According to DFT-PBEsol, niobium(II) oxide [P4/nmm] (remark: doubtful: the cell is unstable against strain in DFT) has an elastic modulus C11 of 390.3 GPa, an elastic modulus C12 of 328.7 GPa, an elastic modulus C13 of 157.5 GPa, an elastic modulus C33 of 255.4 GPa and an elastic modulus C44 of -54.30 GPa.
According to DFT-PBEsol, Pd4Sr2P3Sb [P-4m2] has a N(E) within ~0.4 eV of EF of 0.479 states/eV per atom.
At the r2SCAN+rVV10 level, monoclinic PrCuS2(001) on trigonal SrZn2As2(0001) shows an ideal work of separation (W_sep) of 0.57 J m⁻², a shortest nearest-neighbor distance across the interface of 2.35 Å and an interface dipole of 0.10 eV.
Measurements on SeCl4 (C2/c) find a volume of 27.18 Å³/atom (diffraction). According to r2SCAN-L, SeCl4 [C2/c] has a volume of 28.1 Å³ per atom.
According to DFT-r2SCAN, InPdCa2 [P4/mmm] has a cell length a of 3.600 Å and a unit-cell parameter c of 7.639 Å.
According to DFT-r2SCAN, AuYO3 [P21/m] has a root-mean-square displacement of oxygen atoms along a at 298 K of 0.088 Å, a b-axis RMS displacement of O at 298 K of 0.070 Å and a root-mean-square displacement of oxygen along the c axis at 298 K of 0.077 Å.
At the r2SCAN+SOC level, the (100) surface of Cs2GeI4 [I4/mmm] (14.5 Å film) (remark: doubtful: it includes the strain energy of another functional's geometry) shows a surface formation energy of 0.14 J m⁻².
According to r2SCAN with HSE06 band edges, the Ho_Sr defect in tristrontium tungstate [P21/c] (at (0, 0, 0) on Wyckoff site 2a, growth optimized to form this defect) (remark: further charges may be stable) has a defect formation energy at mid-gap of -1.12 eV.
According to N12, the Pt_Pd defect (next to 4 Nb and 8 Pd) in Pd6NbSc [P4/mmm] (1-in-24 replacement) has a N(E) within ~0.4 eV of EF of 0.490 states/eV per atom.
According to rVV10, CH3N3O2Se [P-1] has a Voigt–Reuss–Hill shear modulus of 6.82 GPa, an aggregate Young's modulus Y (VRH) of 17.96 GPa and a Poisson's ratio (Voigt–Reuss–Hill average) of 0.317.
According to r2SCAN+U, ScCo2La3O9 [P-3m1] has an electric field gradient Vzz at Co of -0.098 ×10²¹ V/m², an EFG asymmetry parameter η at the Co site of 0.00, a magnitude of the Co quadrupole coupling constant of 0.998 MHz, a highest pure quadrupole resonance frequency of cobalt of 0.214 MHz, an electric field gradient Vzz at Sc of -0.59 ×10²¹ V/m² and an EFG asymmetry parameter η at the Sc site of 0.00.
At the r2SCAN+rVV10 level, trigonal SiO2(10-10) on monoclinic TaON(100) shows a shortest nearest-neighbor distance across the interface of 1.64 Å.
At the DFT-r2SCAN level, NbTi4Ge3 [P-31m] shows an E_form of -0.71 eV per atom.
At the DFT-r2SCAN level, Ag2PdF8 [P21/c] shows a T_Curie of 38 K, a magnetic ordering temperature in the mean-field approximation of 55 K, an asymptotic Curie temperature of 55 K, an energy span of the magnon dispersion of 51 meV, a spin-wave exchange stiffness D of 74 meV Å² and an Aex of 0.42 pJ/m.
At the r2SCAN+rVV10 level, MnBi3Se6 [P21/m] shows a size of the spin moment per manganese atom with spin-orbit interaction included of 3.90 Bohr magnetons and a net spin moment μS from a spin-orbit calculation of 3.97 μB per formula unit.
According to r2SCAN+rVV10, U3Fr2S8 [C2/m] has a U 6d electron count per atom (filled states) of 2.5, a U 5f electron count per atom (filled states) of 2.8, a band center ε_5f − E_VBM of occupied U states of -1.32 eV, a S 3p electron count per atom (filled states) of 4.5 and a band center ε_3p − E_VBM of occupied S states of -2.55 eV.
At the DFT-r2SCAN level, PMW (201) [Pa-3] shows a surface formation energy of 0.83 J m⁻².
According to r2SCAN+rVV10 shifted to the HSE06 gap, CsKNaSb [P-3m1] has a long-wavelength refractive index of 2.57, an electronic dielectric constant of 6.59, a refractive index at a wavelength of 589 nm of 3.14, a long-wavelength Δn of 0.058, a Δn(589 nm) of 0.003 and a direct absorption onset at α = 1 μm⁻¹ of 1.27 eV.
According to AM05, Ni4CuPt3 [Pmm2] has a net spin moment of 0.43 Bohr magnetons per atom.
At the DFT-PBEsol level, HfPtAgCu [I-4m2] shows a ⟨ρλ⟩ (orientational average) of 20.58 10⁻¹⁶ Ω m², an in-plane ρ0 × λ (⊥ c) of 16.58 10⁻¹⁶ Ω m², a product of resistivity and electron mean free path along the c direction of 39.77 10⁻¹⁶ Ω m², a Poisson's ratio (Voigt–Reuss–Hill average) of 0.372, a polycrystalline longitudinal sound velocity of 4.113 km s⁻¹ and a transverse sound velocity vt of the polycrystalline aggregate of 1.857 km s⁻¹.
According to DFT-HSE06, TlKSe [P21/m] has a calculated minimum vertical gap between the valence and conduction bands of 2.19 eV, a calculated electronic band gap Eg with SOC included of 1.90 eV and a calculated spin-orbit-corrected direct band-gap energy of 2.09 eV.
At the r2SCAN+rVV10 with HSE06 band edges level, the Pb_Tl defect in Tl2GeSe3 [P-1] (2i, frac. coords. 0.25 0.18 0.89, growth conditions minimizing the defect's E_form) shows a formation energy at the VBM for charge state +1 of -0.35 eV and a formation energy at the VBM for charge state -1 of 2.01 eV.
At the r2SCAN+rVV10 with HSE06 band edges level, cubic HfC(100) on top of cubic NaF(100), coincidence cell 2 (remark: this method failed a lab check: a barrier's change between two metals on one substrate) shows an electron Schottky barrier of 2.94 eV and a hole Schottky barrier of 5.90 eV.
At the DFT-r2SCAN level, Sn3AuRh4La2 [P-4m2] shows a density of states at the Fermi level with spin-orbit coupling of 0.51 per eV per atom.